When Ccce AuSn4 (010)/F-43m ErAuSn (100) is calculated with r2SCAN+rVV10 (remark: this method failed a lab check: work of separation), the ideal work of separation (W_sep) is 1.69 J/m².
When FeAlGe(001) surface (space group P4/nmm, No. 129) (5.5 Å thick) is calculated with HSE06 hybrid DFT (remark: doubtful: it includes the strain energy of another functional's geometry), the surface formation energy is 1.51 J/m².
When Sc2Ni2In (space group P4/mbm) is calculated with r2SCAN meta-GGA, the ρ is 6.34 g/cm³, the energy relative to competing phases is 14 meV/atom, the cohesive energy of the solid is 4.48 eV per atom and the DOS at EF is 0.52 per eV per atom.
We ran r2SCAN+SOC on In6PSb5 (space group C222) (+6.75% shear strain between [100] and [010]) and found that its calculated band gap is 0.00 eV.
When Ti2AuGa (space group Cmmm, No. 65) is calculated with r2SCAN meta-GGA, the plasma frequency is 3.14 eV, the r.m.s. Fermi speed is 3.42 ×10⁵ m/s, the figure of merit ρ0λ is 18.9 ×10⁻¹⁶ Ω m², the lowest Drude plasma frequency is 2.69 eV, the ħω_p (max) is 3.82 eV and the ρλ product along the best axis is 13.4 ×10⁻¹⁶ Ω m².
We ran r2SCAN meta-GGA on SrCa3Hf4O12 (space group Pm, No. 6) and found that its optical dielectric constant is 4.09, its phonon contribution to the static permittivity is 25.5, its refractive index (RI) is 2.02, its optical anisotropy Δn is 0.016, its R (below Eg) is 0.114 and its electronic polarizability is 31.3 Å³ per formula unit.
We ran r2SCAN meta-GGA on Hf3FeAl4 (space group P4/mmm) and found that its electronic DOS in a window of about ±0.2 eV centered on the Fermi energy is 0.544 states/eV per atom.
We ran r2SCAN meta-GGA on In5AlP5Sb (space group Pmm2, No. 25) (-2% [100] uniaxial strain) and found that its cell parameter a is 4.114 angstrom, its cell parameter along the b axis is 4.199 angstrom, its c-axis lattice parameter is 17.98 angstrom, its ρ is 4.692 g/cm³, its nearest-neighbor distance averaged over all atoms is 2.534 angstrom and its shortest Al–neighbor distance in the first coordination shell is 2.409 angstrom.
When a sheet of WMoS3Se (-2% uniaxial strain in its plane, at right angles to a shortest lattice vector) is calculated with HSE06 hybrid DFT, the resulting in-plane strain in the transverse direction is 0.484 %.
When Mg at the Al position in LaAlO3 (space group Cmcm, No. 63) (4c site (0, 0.41, 0.25), most favorable growth conditions for this defect) is calculated with r2SCAN with HSE06 band edges (remark: further charges may be stable), the defect formation energy ΔHD,q (q = +1, EF = EV) is 2.05 eV, the defect formation energy ΔHD,q (q = 0, EF = EV) is 2.01 eV and the defect formation energy ΔHD,q (q = -1, EF = EV) is 3.30 eV.
When P-3m1 Nd2O2S (0001)/P6_3/mmc MoTe2 (0001) is calculated with r2SCAN+rVV10, the ideal work of separation (W_sep) is 0.385 J/m², the closest atomic contact across the interface is 3.15 angstrom and the interfacial dipole energy is -0.00635 eV.
When Li2Cu3(SeO3)2(SeO4)2 (space group C2/c, No. 15) is calculated with r2SCAN meta-GGA, the spacing between the uppermost valence band and the next one of like spin is 0.01 eV.
When La5In2Ga (space group Pbam, No. 55) is calculated with r2SCAN meta-GGA, the average partial charge on lanthanum by Bader partitioning is 0.99 e, the average partial charge on indium by Bader partitioning is -1.62 e and the average partial charge on gallium by Bader partitioning is -1.72 e.
We ran r2SCAN meta-GGA on the 155Gd Mössbauer spectrum of GdSF (space group P4/nmm, No. 129) and found that its isomer shift δ at the Gd site referred to a source embedded in SmPd3 is 0.61 mm/s, its quadrupole coupling eQV_zz at the Gd site is 1.50 mm/s, its EFG Vzz (Gd) is 3.41 ×10²¹ V/m² and its Gd-site field-gradient asymmetry parameter is 0.01.
We ran r2SCAN meta-GGA on Y2Ir3PtSi4 (space group P-4m2, No. 115) and found that its enthalpy of formation is -1.14 eV per atom.
When BaAl(BO3)F2 (space group P6_3/m, No. 176) is calculated with HSE06 hybrid DFT, the calculated band gap is 8.30 eV. When BaAl(BO3)F2 (P-62c) is measured, the optical gap is 7.52 eV (UV absorption edge).